Simulation summary

We ran derived from HSE06 and from a hydrogen-like model (on r2SCAN+rVV10's band mass) on Al-site Be in Al2GeTe [I-42d] and found that its impurity acceptor level depth, measured from the closest band edge is 0.04 eV. We ran DFT (LDA) on CO2 [P4_2/mnm] and found that its mean atomic volume is 12.1 Å3/atom. In experiments on CO2 (Pa-3), the volume is 14.82 Å³/atom (150 K, diffraction). When TiNbCuAu [P4mm] is calculated with DFT (r2SCAN), the Ti 3d partial density of states at the Fermi level per eV per Ti atom is 0.68, the Nb 4d partial density of states at the Fermi level per eV per Nb atom is 1.14, the Cu 3d partial density of states at the Fermi level per eV per Cu atom is 0.12 and the Au 5d partial density of states at the Fermi level per eV per Au atom is 0.052. When wurtzite CdTe (300 K) is calculated with r2SCAN+rVV10, the phonon thermal conductivity along the a axis is 3.9 W/(m K), the lattice contribution to the b-axis thermal conductivity is 3.9 W/(m K) and the κ_lat (c axis) is 4.2 W/(m K). As measured, CdTe (F-43m) has a thermal conductivity of 7.5 W/(m K) (300 K). As measured, CdTe (cubic, F-43m) has a thermal conductivity of 6.3 W/(m K) (300 K). When n-type conduction in Bi3InO6 [R-3] is calculated with r2SCAN + spin-orbit coupling, the S (300 K, doping 1e+18 cm⁻³) is -606 μV/K, the S (300 K, doping 1e+19 cm⁻³) is -408 μV/K, the S (300 K, doping 1e+20 cm⁻³) is -215 μV/K and the S (300 K, doping 1e+21 cm⁻³) is -80 μV/K. We ran DFT (r2SCAN) on RbYb(SO4)2 [P2/c] and found that its hole effective mass along c is 8.7 m_e and its hole effective mass along b is 27 m_e. When Hf6Pd7Al16 [Fm-3m] is calculated with DFT (r2SCAN), the Vzz(Hf) is 9.37 ×10²¹ V/m², the asymmetry parameter η of the Hf EFG tensor is 0.00, the size of the Hf NMR quadrupolar coupling CQ is 764 MHz and the highest-frequency Hf NQR line is 164 MHz. We ran DFT (r2SCAN) on the (101) surface of Ta5Ge3 [I4/mcm] (ending in Ta over Ge) and found that its outward displacement of the outermost Ta atoms relative to the slab centre is -0.49 Å.